PET-OMAD-S (machine-learned potential) predicts that diamond-cubic Ge (Fd-3m) has an isotropically averaged linear thermal expansion coefficient (TEC) at 300 K of 5.951 ×10⁻⁶ K⁻¹, a heat-capacity-weighted average of the mode Grüneisen parameters at 300 K of 0.669, a heat capacity C_p at 300 K of 23.26 J/(mol K) and a S(298.15 K) of 32.88 J/(mol K). Experimentally, it has a linear thermal expansion coefficient of 5.57 10⁻⁶/K (diamond), a Grüneisen parameter of 0.72 (298 K), a heat capacity of 22.5 J/(mol K) (diamond, 273 to 373 K) and a standard entropy of 31.1 J/(mol K) (298.15 K, evaluated compilation).

a learned potential, harmonic, at constant volume, on a structure that the potential relaxed and DFT didn't predicts that CuS₆Sn₂Tl₃ (P6₃) has a MLIP harmonic C_V(298 K) of 281 J/(mol K).